Calculated properties

crystal; space group; case; theory; remark; result; observed
C18H20N4NiO6; P-1; -; r2SCAN+rVV10; -; "bulk over shear modulus 2.88; longitudinal sound speed 4.58 km/s; transverse sound speed 2.23 km/s; mean sound speed 2.51 km/s; Debye temperature 362 K; minimum lattice thermal conductivity 1.2 W/(m K)"; -
Y8Ge3CTe4; R-3m; -; r2SCAN+rVV10; -; "colour CIELAB (L*) 65; colour CIELAB (a*) 4; colour CIELAB (b*) 1; colour CIELAB (C*) 4"; -
PbCd(BO3)2; R-3; -; r²SCAN; -; volume 11.3 Å³/atom; -
ZnIrTaO6; P42nm; -; HSE; -; calculated least direct gap 1.57 eV; -
Sr2PtAu3; R-3m; -; r²SCAN; -; density of states within about 0.2 eV of the Fermi level 0.477 states/eV per atom; -
LiLa4NiO8; Cmmm; (110) surface plane, outermost layer a half-occupied layer of Li, subsurface La; r2SCAN+U; -; surface energy 1.04 J/m2; -
Tl2InPaTe4; P2/m; -; r2SCAN+rVV10; -; net moment 0.00 μB/atom; -
VWC2; P63/mmc; no spin; r²SCAN; -; bulk modulus 353 GPa; -
Fe4O3F5; Cmcm; -; r2SCAN+U; -; "shear modulus 58.5 GPa; Young's modulus 155 GPa; Poisson ratio 0.32; density 4.50 g/cm³; hydrostatic bulk modulus 145 GPa; universal anisotropy index 1.6"; -
NbSnSb; Fddd; -; r²SCAN; -; "unscreened plasma energy of free electrons 2.72 eV; least unscreened plasma energy over polarisations 2.31 eV; lowest plasmon 16.81 eV; sunlight absorbed by an opaque piece 46 %; daylight through a 10 nm film 16 %; width of hyperbolic range 0.00 eV"; -
BaZn2Al2; I4/mmm; -; r²SCAN; -; resistivity times mean free path along worst axis 21.1 ×10⁻¹⁶ Ω m²; -
Zn2GeSiAs4; I-4; -; r2SCAN+rVV10; -; energy of formation -0.24 eV/atom; -
Y5SiP3; R3m; -; HSE; -; net moment 0.00 μB/atom; -
KNa2FeO3; Pnma; -; r2SCAN+U; without LO-TO splitting; top optical phonon 726 cm-1; -
Mg9Cu2Al3Si7; P-6; -; r²SCAN; -; bulk modulus 78 GPa; -
KHgMn2Cl8; P-1; -; HSE; -; calculated gap of one spin 3.72 eV; -
CdZnNi2F8; Cmmm; -; r2SCAN+U; -; largest spin moment within a sphere 1.75 μB; -
Heusler Fe2VGa; -; -; r²SCAN; -; net moment 0.00 μB/atom; -
Pt5As2; C2/c; -; r²SCAN; -; "plasma frequency 3.29 eV; rms Fermi velocity 3.81 ×10⁵ m/s; resistivity times mean free path 18.9 ×10⁻¹⁶ Ω m²; lowest plasma frequency 2.89 eV; highest plasma frequency 3.47 eV; resistivity times mean free path along best axis 17.1 ×10⁻¹⁶ Ω m²"; -
Hf6TaSn; Pm-3; -; r²SCAN; -; "mean Bader charge (Hf) 0.51 e; mean Bader charge (Ta) -1.38 e; mean Bader charge (Sn) -1.67 e"; -
Y3Ge2Se; Immm; -; r²SCAN; -; "field gradient Vzz (Ge) 3.59 ×10²¹ V/m²; field gradient's asymmetry (Ge) 0.56; quadrupole coupling size (Ge) 17.0 MHz; highest NQR line (Ge) 2.76 MHz; field gradient Vzz (Se) -1.50 ×10²¹ V/m²; field gradient's asymmetry (Se) 0.07"; -
cubic CaSiO3 perovskite; Pm-3m; -; r²SCAN; -; volume 9.1 Å³/atom; CaSiO3 (P-1): volume 12.18 Å³/atom (diffraction)
Ta4NiCo; I422; -; HSE; -; density of states within about 0.2 eV of the Fermi level 0.723 states/eV per atom; -
AlGaN (62.5% Al)–AlGaN (12.5% Al) heterointerface (substrate: AlN(0001)); -; -; HSE06 + spin-orbit coupling; this method failed a lab check: barrier for holes; hole barrier from the first layer into the second -0.488 eV; -
ZrHfSe2Te2; P2/m; +3% uniaxial strain along [100]; r2SCAN+rVV10; -; "energy relative to the unstrained cell 2.214 meV/atom; uniaxial stress, positive in tension 0.788 GPa"; -
Y2Au on Ge(111); -; -; r²SCAN; -; interface energy -1.54 J/m²; -
Hg2ZnS3; Cmc21; (010) surface, ending in S over Hg2ZnS2, from the bulk band edges; r²SCAN; -; surface ionization energy 5.97 eV; -
HfMo3O6; R-3; -; r²SCAN; -; "largest atomic moment 0.61 μB; magnetisation 0.00 T; lead of parallel spins over the best other order -46.4 meV per magnetic atom"; -
C4H8Cl3MnN; Cmc21; -; r2SCAN+rVV10; -; "gap slope with pressure -130 meV/GPa; calculated gap slope with log volume 2.29 eV; calculated least direct gap slope with log volume 2.20 eV; log moment slope with log volume 0.04; hydrostatic bulk modulus 17.6 GPa"; -
CaNi4Cu; P-6m2; -; r2SCAN + spin-orbit coupling; -; spin magnetisation 0.25 T; -
ZrTiMo2N4; Pmmm; -; GGA-PBEsol; without LO-TO splitting; top optical phonon 578 cm-1; -
ZrNi2Zn20; Fd-3m; -; r²SCAN; -; "shear modulus 57.0 GPa; Young's modulus 146 GPa; Poisson ratio 0.28; density 7.81 g/cm³; hydrostatic bulk modulus 113 GPa; universal anisotropy index 0.17"; -